Calculated properties

SevenNet-l3i5+D3(BJ) (machine-learned potential) predicts that Ba2OsBiO6 (R-3) (remark: not the ground state; without LO-TO splitting) has a highest-frequency Γ mode without LO–TO splitting of 708 cm-1. PET-MAD-S 1.6+D3(BJ) (machine-learned potential) gives ScBiSb2Se2Te4 (Pm) (+0.5% biaxial strain in the (010) plane) (remark: without LO-TO splitting) a highest-frequency Γ mode without LO–TO splitting of 227 cm-1. r2SCAN+rVV10 predicts that tetragonal Ca2As (I4/mmm) (remark: without LO-TO splitting) has a highest-frequency Γ mode without LO–TO splitting of 248 cm-1. r2SCAN gives trigonal RbLiTeCl6 (P312) (remark: without LO-TO splitting) a highest-frequency Γ mode without LO–TO splitting of 300 cm-1. When In2O3 (Ia-3) is measured, the highest zone-centre phonon is 636 cm⁻¹ (at 10 K, by Raman spectroscopy, on a single crystal). PBEsol gives In2O3 (C2/m) (-3% uniaxial strain along [100]) (remark: without LO-TO splitting) a highest-frequency Γ mode without LO–TO splitting of 663 cm-1. BEEF-vdW predicts that Fe2CoGe (P4/mmm) (remark: without LO-TO splitting) has a highest-frequency Γ mode without LO–TO splitting of 282 cm-1. HSE06 predicts that tetragonal SbSO (I4/mmm) (remark: without LO-TO splitting) has a highest-frequency Γ mode without LO–TO splitting of 540 cm-1. PBEsol predicts that Ti2V2W3 (R-3m) (remark: without LO-TO splitting) has a highest-frequency Γ mode without LO–TO splitting of 266 cm-1. r2SCAN+rVV10 gives tetragonal RbEu2Br5 (I4/mcm) (remark: without LO-TO splitting) a highest-frequency Γ mode without LO–TO splitting of 152 cm-1. PET-MAD-S 1.6 (machine-learned potential) gives CuSnSbTe (R3m) (remark: without LO-TO splitting) a highest-frequency Γ mode without LO–TO splitting of 195 cm-1. r2SCAN gives tetragonal TbBi2O4Cl (P4/mmm) (remark: without LO-TO splitting) a highest-frequency Γ mode without LO–TO splitting of 549 cm-1. r2SCAN gives tetragonal NaLaHfO4 (P4/nmm) (remark: without LO-TO splitting) a highest-frequency Γ mode without LO–TO splitting of 784 cm-1. rVV10 predicts that tetragonal AgCuSeO4 (I-4) (remark: without LO-TO splitting) has a highest-frequency Γ mode without LO–TO splitting of 653 cm-1. PBEsol gives tetragonal Y2ScInN4 (P4/mmm) (+1.5% biaxial strain in the (001) plane) (remark: without LO-TO splitting) a highest-frequency Γ mode without LO–TO splitting of 501 cm-1. r2SCAN gives monoclinic ZnP2S6 (C2/c) (remark: without LO-TO splitting) a highest-frequency Γ mode without LO–TO splitting of 643 cm-1. r2SCAN predicts that rhombohedral La3PdO6 (R-3) (remark: without LO-TO splitting) has a highest-frequency Γ mode without LO–TO splitting of 544 cm-1. PET-OMat-S (machine-learned potential) gives tetragonal NbAl2Mn3 (P4/mmm) (on the lattice of HfAl2Mn3) (remark: doubtful: it relaxed to a cell whose proportions differ from the given one's by over 8%; without LO-TO splitting) a highest-frequency Γ mode without LO–TO splitting of 298 cm-1. r2SCAN gives tetragonal LaTiPt2Zn (I-4m2) (remark: without LO-TO splitting) a highest-frequency Γ mode without LO–TO splitting of 225 cm-1. SevenNet-0+D3(BJ) (machine-learned potential) gives triclinic C6H6Al2F2O4 (P-1) (remark: without LO-TO splitting) a highest-frequency Γ mode without LO–TO splitting of 3272 cm-1. r2SCAN+U predicts that Bi2CoFeO6 (P4mm) (remark: has imaginary modes; without LO-TO splitting) has a highest-frequency Γ mode without LO–TO splitting of 744 cm-1. PET-OMAD-S (machine-learned potential) predicts that monoclinic LaYSc2Au4In4 (C2/m) (remark: without LO-TO splitting) has a highest-frequency Γ mode without LO–TO splitting of 194 cm-1. r2SCAN predicts that monoclinic Ag2MgF8 (P2_1/c) (remark: without LO-TO splitting) has a highest-frequency Γ mode without LO–TO splitting of 642 cm-1. PBEsol predicts that monoclinic Ba2SrPbS4 (P2/m) (remark: without LO-TO splitting) has a highest-frequency Γ mode without LO–TO splitting of 233 cm-1. r2SCAN predicts that trigonal Si5C (P3m1) (remark: without LO-TO splitting) has a highest-frequency Γ mode without LO–TO splitting of 736 cm-1. MACE-MPA-0 (machine-learned potential) gives orthorhombic BaNiSi (Cmce) (remark: without LO-TO splitting) a highest-frequency Γ mode without LO–TO splitting of 400 cm-1. In the lab, KAg3CdC6N6 (P312) shows a highest zone-centre phonon of 2167 cm⁻¹ (295 K, Raman spectroscopy). MACE-MPA-0 (machine-learned potential) gives KAg3CdC6N6 (P312) (remark: doubtful: it relaxed to a cell whose proportions differ from the given one's by over 8%; without LO-TO splitting) a highest-frequency Γ mode without LO–TO splitting of 2203 cm-1. r2SCAN+D3(BJ)-ATM predicts that Na3InP2 (Ibam) (remark: without LO-TO splitting) has a highest-frequency Γ mode without LO–TO splitting of 295 cm-1. As measured, unstrained TaP (I41md) has a highest zone-centre phonon of 411 cm⁻¹ (single crystal, Raman at room temperature). PET-MAD-S 1.6+D3(BJ) (machine-learned potential) gives tetragonal TaP (I4_1md) (-0.8% uniaxial strain along [110]) (remark: without LO-TO splitting) a highest-frequency Γ mode without LO–TO splitting of 406 cm-1. PBEsol predicts that monoclinic KAgCl3 (C2/c) (remark: without LO-TO splitting) has a highest-frequency Γ mode without LO–TO splitting of 326 cm-1. In experiments on unstrained MoP (P-6m2), the highest zone-centre phonon is 409 cm⁻¹ (single crystal, Raman at room temperature). HSE03 gives MoP (P-6m2) (+3% biaxial strain in the (11-20) plane) (remark: without LO-TO splitting) a highest-frequency Γ mode without LO–TO splitting of 396 cm-1. PET-MAD-S 1.6 (machine-learned potential) gives Rb2LaBiTe4 (P2/m) (remark: without LO-TO splitting) a highest-frequency Γ mode without LO–TO splitting of 135 cm-1. MACE-MPA-0+D3(BJ) (machine-learned potential) gives orthorhombic Lu3NbO7 (Pnma) (remark: without LO-TO splitting) a highest-frequency Γ mode without LO–TO splitting of 894 cm-1.